Simulation summary

Q: What does r2SCAN+rVV10 with HSE06 band edges give for pyroxene-type BiGaO3 (001)/eulytite-type Bi4Ge3O12 (100)?
A: The valence band step from the substrate to the film is 0.44 eV.

Q: What does r2SCAN+rVV10 with HSE06 band edges give for a S-on-In antisite defect (S_In) in orthorhombic InAsS3 (Pnma, orthorhombic) (remark: further charges may be stable)?
A: The (1−/1+) defect level above the top of the valence band is 1.17 eV and the (1−/1+) defect level below the bottom of the conduction band is 0.49 eV.

Q: What does r2SCAN+rVV10 give for AgCuSn2Te4 (Fmm2)?
A: The interband ε2 averaged over 800–2500 nm is 8.1.

Q: What does r2SCAN+rVV10 give for orthorhombic HfSi2 (010) on orthorhombic PbZrO3 (001) (remark: this method failed a lab check: work of separation)?
A: The interface separation energy is 1.76 J/m2.

Task: estimate the r2SCAN meta-GGA result for double perovskite Sr2SmSbO6.
Answer: percent expansion of the a axis for 1% volume expansion 0.32, relative change in lattice constant b (%) for a volume expansion of 1% 0.33 and relative change in cell parameter c (%) for a relative volume change of 1% 0.33

Task: estimate the HSE06 hybrid DFT result for tetragonal gold(I) iodide (P4_2/ncm, tetragonal).
Answer: calculated band-gap energy 2.20 eV

Q: What does r2SCAN meta-GGA give for monoclinic CuNbO4 (P2/c, monoclinic)?
A: The mean atomic volume is 10.8 Å³ per atom.

Q: What does r2SCAN meta-GGA give for triclinic BiGeF5 (P1, triclinic) (remark: signs depend on the cell's orientation)?
A: The electronic contribution to the Pockels coefficient r62 is -0.21 pm/V, the electronic contribution to the Pockels coefficient r33 is 0.98 pm/V, the electronic contribution to the Pockels coefficient r21 is -0.20 pm/V, the electronic contribution to the Pockels coefficient r53 is -0.77 pm/V, the electronic contribution to the Pockels coefficient r11 is 0.20 pm/V and the electronic contribution to the Pockels coefficient r31 is -0.76 pm/V.

Q: What does r2SCAN meta-GGA give for the (100) facet of monoclinic Ru2SeS3 (P2_1, monoclinic) (SeS termination above 2 Ru, from the bulk band edges)?
A: The surface electron affinity is 4.60 eV.

Q: What does r2SCAN meta-GGA give for tetragonal LaMg6Ga2 (P4/mmm, tetragonal)?
A: The shear modulus G is 34 GPa and the modulus of elasticity in tension is 83 GPa.

Task: estimate the r2SCAN meta-GGA result for orthorhombic Sr3IrGe3 (Cmcm, orthorhombic).
Answer: ωp 2.55 eV, Fermi-surface rms average of vF 3.72 ×10⁵ m/s, ρ0 × λ 29.7 ×10⁻¹⁶ Ω m², lowest Drude plasma frequency 1.24 eV, ωp,max 3.85 eV and resistivity × MFP along the best axis 13.9 ×10⁻¹⁶ Ω m²

Task: estimate the HSE06 hybrid DFT result for Mg-site Fe (Fe_Mg) in amorphous calcium-magnesium-silicon-oxygen (10 at.% Ca, 10 at.% Mg, 20 at.% Si and 60 at.% O) (site-to-site average) (remark: this method missed its lab check; a learned potential made the glass; HSE06 spreads holes too much in silica; only 2 of 6 sites gave a value).
Answer: vertical level position in the gap measured from EV, charge change +2 to +1 2.00 eV, energy separation from the vertical +2 → +1 level up to the conduction band edge 3.82 eV, vertical level position in the gap measured from EV, charge change 0 to -1 6.30 eV and energy separation from the vertical 0 → -1 level up to the conduction band edge -0.68 eV

Task: estimate the HSEsol result for V2CuS4 (Imm2).
Answer: mean atomic volume 17.3 Å³ per atom

Q: What does r2SCAN+rVV10 give for monoclinic Rb2PaPu2S6 (C2/m, monoclinic)?
A: The m*_DOS (electrons) is 12 m_e, the 300 K effective density of conduction-band states NC is 9.9e+20 per cm³, the energy difference from the first conduction band to the next with the same spin is 0.00 eV, the hole effective mass is 26 m_e, the valence-band density-of-states effective mass is 11 m_e and the effective density of states at the valence band edge at 300 K is 9.5e+20 per cm³.

Task: estimate the r2SCAN meta-GGA result for Rb2ZnSiTe4 (I-42m).
Answer: r2SCAN band gap without spin-orbit coupling 1.36 eV

Q: What does r2SCAN+U shifted to the HSE06 gap give for FeInIrO6 (P-31c)?
A: The calculated onset–gap separation (E_onset − E_gap) is 0.01 eV, the direct absorption onset at α = 10 μm⁻¹ is 1.49 eV, the absorption coefficient at 589 nm from direct transitions is 54 per μm and the ideal solar cell efficiency for a 0.5 μm thick absorber with direct absorption only is 32.6 %.

Q: What does HSE06 hybrid DFT give for cubic Ta7Co (Pm-3, cubic) ((001) biaxial strain, ε = +1.5%)?
A: The calculated band-gap energy is 0.00 eV.

Q: What does r2SCAN+rVV10 give for La3GaI3 (I4132)?
A: The unscreened Drude plasma energy is 1.59 eV, the energy of the lowest-lying plasmon is 9.85 eV, the total solar absorptance of an opaque surface is 71 %, the VLT (10 nm film) is 57 % and the interband ε2 averaged over 800–2500 nm is 8.5.

Q: What does r2SCAN meta-GGA give for hexagonal DyMg2Cu9 (P6_3/mmc, hexagonal)?
A: The shear modulus G is 47.3 GPa, the modulus of elasticity in tension is 125 GPa, the Poisson's ratio is 0.32, the crystallographic density Dx is 7.64 g cm⁻³, the bulk modulus under hydrostatic loading is 114 GPa and the universal anisotropy factor AU is 0.05.

Task: estimate the r2SCAN meta-GGA result for Li2AlF5 (Cmcm).
Answer: calculated Eg^dir 8.59 eV

Task: estimate the r2SCAN meta-GGA result for Zr6O (P-31m).
Answer: 1D u_rms(Zr) at 298 K 0.074 Å and 1D u_rms(O) at 298 K 0.075 Å

Q: What does r2SCAN meta-GGA give for trigonal SrIrSiO6 (P312, trigonal)?
A: The ratio of bulk modulus to shear modulus is 2.16, the longitudinal sound velocity is 5.85 km/s, the transverse wave speed cT is 3.13 km/s, the mean sound velocity vm is 3.50 km/s, the characteristic Debye temperature Θ is 446 K and the theoretical minimum κL is 1.2 W/m·K.

Task: estimate the r2SCAN meta-GGA result for L12 Pt3Ge (Pm-3m).
Answer: crystallographic density Dx 17.95 g cm⁻³, average nearest-neighbor distance 2.781 Å, unit-cell edge length a 3.933 Å and ⟨dNN⟩ (Pt site, 12-fold coordination) 2.781 Å

Task: estimate the r2SCAN with spin–orbit coupling result for monoclinic Sn5TeS4 (C2/m, monoclinic) (remark: The undoped crystal's own electrons and holes change the coefficient by 10 μV/K or more up to 10¹⁹ per cm³ at 300 K, up to 10¹⁹ at 600 K and up to 10²⁰ at 900 K, and the second set's often at heavier doping and lower temperature too. Those values hang on the gap, and on giving electrons and holes the same relaxation time. r2SCAN can close a real gap. HSE06 gives these bands no gap).
Answer: undoped electrical conductivity over relaxation time at 600 K 4.5 ×10¹⁸ per Ω m s and undoped electrical conductivity over relaxation time at 900 K 9.3 ×10¹⁸ per Ω m s

Task: estimate the r2SCAN meta-GGA result for tetragonal Li8CaCd4 (I4/mmm, tetragonal).
Answer: mean atomic volume 21.0 Å³ per atom

Q: What does r2SCAN meta-GGA give for tetragonal SrAgAu2Ga (I-4m2, tetragonal)?
A: The E_form is -0.49 eV/atom.

Q: What does r2SCAN with HSE06 band edges give for the H interstitial (H_i) in trigonal Li2Pt(IO3)6 (P3, trigonal) (in equilibrium with the host's decomposition products) (remark: further charges may be stable)?
A: The ΔEf(q = +1) with the Fermi energy at the VBM is -1.00 eV, the ΔEf(q = 0) with the Fermi energy at the VBM is 1.31 eV and the ΔEf(q = -1) with the Fermi energy at the VBM is 4.00 eV.

Q: What does TASK give for orthorhombic LiRa3Ti5Ta3O21 (Cmc2_1, orthorhombic)?
A: The calculated band-gap energy is 3.11 eV.

Task: estimate the r2SCAN+rVV10 and r2SCAN result for hexagonal gallium selenide (P-6m2, hexagonal).
Answer: stiffness matrix element C11 104 GPa, stiffness matrix element C12 28.1 GPa, stiffness matrix element C13 10.3 GPa, stiffness matrix element C33 32.0 GPa and stiffness matrix element C44 9.4 GPa
As measured, it has a C11 of 105 GPa (Brillouin scattering by Chiang et al.), a C12 of 27.5 GPa (ε, single crystal, Brillouin scattering), a C13 of 12.6 GPa (Brillouin scattering), a C33 of 35.7 GPa (ε, single crystal, Brillouin scattering) and a C44 of 9 GPa (295 K, ultrasound).

Q: What does r2SCAN meta-GGA give for tetragonal WIr2Zn (P4/mmm, tetragonal)?
A: The shear modulus G is 144 GPa, the modulus of elasticity in tension is 367 GPa, the Poisson's ratio is 0.27, the crystallographic density Dx is 18.4 g cm⁻³, the bulk modulus under hydrostatic loading is 269 GPa and the universal anisotropy factor AU is 0.43.

Task: estimate the r2SCAN+rVV10 result for monoclinic RbTaS3 (P2_1/m, monoclinic).
Answer: Rb 4p electron count per atom (filled states) 6.0, band center ε_4p − E_VBM of occupied Rb states -10.17 eV, Ta 5d electron count per atom (filled states) 3.6, S 3p electron count per atom (filled states) 4.6 and band center ε_3p − E_VBM of occupied S states -2.20 eV

Q: What does r2SCAN+rVV10 give for triclinic Na8Li2H(CH3)(CN2)4 (P-1, triclinic)?
A: The incompressibility is 36 GPa.